compound  symmetry  system  functional  remark  result  experiment
Sr6Y2Al4O15  C2  -  GW (G0W0@r²SCAN)  -  computed electronic band gap 6.64 eV  -
Sc4PSe3  Cmmm  -  DFT (r2SCAN)  metallic, and in good metals electrons carry most of the heat  K/μ 1.62; longitudinal speed of sound 5.91 km s⁻¹; transverse elastic wave velocity v_t 3.44 km s⁻¹; average speed of sound 3.81 km s⁻¹; characteristic Debye temperature Θ 418 K; glass limit of κ_lat 0.96 W/(m K)  -
MgHf2Zr3  P4/mmm  -  DFT (r2SCAN)  metallic, and in good metals electrons carry most of the heat  K/μ 2.00; longitudinal speed of sound 4.04 km s⁻¹; transverse elastic wave velocity v_t 2.21 km s⁻¹; average speed of sound 2.47 km s⁻¹; characteristic Debye temperature Θ 258 K; glass limit of κ_lat 0.58 W/(m K)  -
Al4GeO8  C2/m  -  DFT (r2SCAN)  -  cell volume per atom 9.9 Å3/atom  -
γ-sodium aluminum dioxide  -  -  DFT (r2SCAN)  -  K_0 86 GPa  -
Hf3Zr2Nb3N8  Cmme  -  DFT (r2SCAN)  -  density 10.07 g/cm³; formation energy with respect to competing phases 98 meV atom⁻¹; cohesive energy E_c 7.13 eV/atom; total density of states (TDOS) at E_F 0.26 per eV per atom  -
indium gallium zinc oxide  P2/m  Mg_{Zn}–W_{In}, modeled as an ordered alloy  DFT (r2SCAN)  -  charge-state transition level (+2/+1) referenced to the VBM 1.79 eV  -
SrBiAsO6  P312  +2.4% biaxial strain in the (0001) plane, other dimensions held  hybrid DFT (HSE06)  without LO-TO splitting  highest-frequency Γ mode without LO–TO splitting 659 cm⁻¹  -
sudburyite (PdSb)  P63/mmc  -  DFT (r2SCAN)  -  density 9.17 g/cm³; formation energy with respect to competing phases -33 meV atom⁻¹; cohesive energy E_c 3.74 eV/atom; total density of states (TDOS) at E_F 0.41 per eV per atom  density = 9.37 g/cm³ (sudburyite)
C16H36Ag2N4O5  C2  -  r²SCAN+rVV10 shifted to the HSE06 gap  -  index of refraction at 589 nm for light polarized 8° from the c-axis 1.59; refractive index at 589 nm for light polarized along b 1.64; 589 nm index of refraction with vibration direction approximately normal to (100) 1.65  -
ThCuPO  P4/nmm  -  GAM  -  average DOS within approximately ±0.2 eV of the Fermi level 0.064 states/eV per atom  -
LaPdSbO6  P-31c  -  hybrid DFT (HSE06)  -  computed electronic band gap 3.63 eV  -
orthorhombic magnesium silicon nitride  -  (010) facet, top layer N, then MgSi, from the bulk band edges  DFT (r2SCAN)  -  surface IP 5.84 eV  -
K2CeHgS4  P2/m  -  hybrid DFT (HSE06)  -  computed electronic band gap 1.37 eV  -
Hf2Ni2Bi  P4/mbm  -  DFT (r2SCAN)  -  second-order elastic constant C11 216 GPa; second-order elastic constant C12 91.7 GPa; second-order elastic constant C13 112 GPa; second-order elastic constant C33 188 GPa; second-order elastic constant C44 69.8 GPa; second-order elastic constant C66 58.2 GPa  -
zeta-Fe2N-type tungsten hemicarbide  -  P_{C}, 1 of 8 replaced  MS2  doubtful: it includes the strain energy of another functional's geometry  energy of substitution 2.46 eV  -
crystalline Zr3NbN4/amorphous HfO2 interface, with 7 O/nm² at the interface  -  -  DFT (r2SCAN)  a learned potential made the glass; this method failed its lab check  effective work function 4.591 eV  -
SrPuO2(SeO3)2  P-1  -  r²SCAN+U  -  ⟨V_Bader⟩(Sr) 16.8 Å3; ⟨V_Bader⟩(Pu) 14.4 Å3; ⟨V_Bader⟩(Se) 17.5 Å3; ⟨V_Bader⟩(O) 16.5 Å3  -
tetragonal TiAlN2(001) [rock salt (100)] on bcc Na(100)  -  -  r²SCAN+rVV10  -  interface separation energy 0.57 J m-2; shortest interatomic distance across the interface 2.68 Å; Φ(TiAlN2) − Φ(Na) -0.97 eV  -
germanium(IV) selenide  I-42d  at the lattice parameters of GeS2  PET-MAD-S 1.6 (machine-learned potential)  -  K_0 39 GPa  -
β-cadmium(II) oxalate  -  -  DFT (r2SCAN)  -  static dielectric constant ε_0 6.8  -
Cu4SnSiS6  Cm  -3.6% biaxial strain in the (001) plane, other dimensions held  hybrid DFT (HSE06)  -  computed lowest direct band-gap energy E_dir 1.656 eV; strain energy 27.36 meV atom⁻¹; mean in-plane stress σ_∥ (positive = tensile) -6.899 GPa  unstrained Cu2Sn0.5Si0.5S3 (alloy, Cc): band gap = 1.4 eV
MoSi2-type FeAl2  I4/mmm  -  DFT (r2SCAN)  -  interband transition threshold 0.74 eV; solar absorptance at zero transmittance 49 %; visible transmittance T_vis at a film thickness of 10 nm 16 %; width of the hyperbolic region 0.00 eV; average imaginary part of the interband relative permittivity (800–2500 nm) 7.3  -
Na4In3GaO8  R-3m  -  DFT (r2SCAN)  -  electron effective mass 0.31 mₑ  -